DFT results

| Compound | Symmetry | Case | Functional | Remark | Result | measured |
|---|---|---|---|---|---|---|
| monoclinic Na$_3$(BF$_4$)F$_2$ | P2$_1$/m | - | r²SCAN+rVV10 | without LO-TO splitting | highest-frequency Γ mode without LO–TO splitting 1142 cm^-1 | - |
| tetragonal HfVCSi | P4/mmm | in the HfZrCSi lattice | PET-OMat-S (machine-learned potential) | - | minimum optical phonon frequency ω$_{min}$ at the Γ point (imaginary modes negative) -284.3 cm^-1 | - |
| tetragonal TlCuBe$_2$Te$_4$ | I-42m | - | r2SCAN meta-GGA | - | volumetric mass density 6.16 g/cc; signed distance to the hull of all other phases (positive above) 59 meV/atom; cohesive energy 3.10 eV atom⁻¹ | - |
| zinc blende MgTe | - | - | DFT (PBEsol) | - | Hill shear modulus 11.67 GPa; Young's modulus E in the Hill approximation 31.63 GPa; C11 45.70 GPa; C12 31.62 GPa; C44 16.39 GPa | - |
| tetragonal CaPt$_3$P | P4/nmm | - | r²SCAN+rVV10 | - | magnetic moment per atom 0.0 μ_B/atom | - |
| orthorhombic NaClO$_4$·H$_2$O | Pna2$_1$ | - | r²SCAN+rVV10 | - | volumetric mass density 2.17 g/cc; signed distance to the hull of all other phases (positive above) 43 meV/atom; cohesive energy 3.19 eV atom⁻¹ | NaClO4(H2O) (rhombohedral): density 2.02 g/cm³ |
| monoclinic ZrTa$_2$C$_3$ | P2/m | V$_{Ta}$ (q = 0) center (site 1 of 3), 24-atom supercell, referenced to the pure elements | SevenNet-l3i5 (machine-learned potential) | - | defect formation energy 5.1 eV | - |
| TlSe-type TlS | - | - | r²SCAN+rVV10 | - | heat of formation -0.3 eV atom⁻¹ | formation enthalpy -0.2732 eV/atom (298 K) |
| orthorhombic CsNiWCl$_6$ | Pmma | - | r²SCAN+U+rVV10 | - | volumetric mass density 3.75 g/cc; signed distance to the hull of all other phases (positive above) 75 meV/atom | - |
| O3-NaCoO$_2$ | R-3m | - | GLLB-SC | - | conduction-band effective mass 1.43 mₑ | - |
| monoclinic Sc$_2$Ti$_3$C$_5$ | C2/m | - | DFT (PBE) | - | heat of formation -0.5 eV atom⁻¹ | - |
| Ni3Si | Pm-3m | +1.6% uniaxial strain along [111] | DFT-LDA | without LO-TO splitting | highest-frequency Γ mode without LO–TO splitting 347 cm^-1 | - |
| Na | Im-3m | - | DFT (PBEsol) | - | V/N 36 Å^3/atom | volume 37.71 Å³/atom (5 K, diffraction) |
| orthorhombic Sr$_2$Rh$_4$IrB$_4$ | Fmmm | - | anisotropic Eliashberg theory in r²SCAN | - | anisotropic Eliashberg T$_c$ (r2SCAN) 5.6 K | - |
| tetragonal LaRhSi$_2$As | I4mm | - | r2SCAN meta-GGA | - | magnetic moment per atom 0.0 μ_B/atom | - |
| ZrN | P63/mmc | - | DFT (PBE) | - | V/N 12 Å^3/atom | ZrN (Fm-3m): volume 11.99 Å³/atom (diffraction) |
| tetragonal CeThO$_4$ | P4/mmm | temperature: 300 | Boltzmann equation in PBEsol | - | mean phonon contribution to the thermal conductivity κ$_{ph}$ (300 K, PBEsol) 11.6 W/(m·K) | - |
| LuTeI | Pmmn | - | DD-r²SCANH with spin-orbit coupling | - | calculated band gap E$_g$ 2.2 eV | - |
| tetragonal LaIrSi$_3$ | I4mm | - | DFT (PBEsol) | - | heat of formation -0.9 eV atom⁻¹ | - |
| tetragonal LaSn | P4/mmm | - | DFT (PBE) | - | volumetric mass density 7.07 g/cc; signed distance to the hull of all other phases (positive above) 77 meV/atom; cohesive energy 4.43 eV atom⁻¹; N(E$_F$) 0.93 per eV per atom | - |
| triclinic LiGeI$_3$ | P1 | - | r²SCAN+rVV10 | - | heat of formation -0.7 eV atom⁻¹ | - |
| C15 HfV2 | Fd-3m | - | r2SCAN meta-GGA | - | Fermi velocity v$_F$ 2.23 10⁵ m/s | - |
| triclinic CsAu(OH)$_2$ | P1 | - | G0W0 with the Bethe-Salpeter equation (from r²SCAN) | estimated for the indirect exciton, with the direct one at 4.40 eV | calculated G0W0+BSE optical gap 4.13 eV | - |
| rhombohedral K$_4$BeAs$_2$ | R-3m | - | r²SCAN+rVV10 | - | V/N 34 Å^3/atom | volume 34.33 Å³/atom (diffraction) |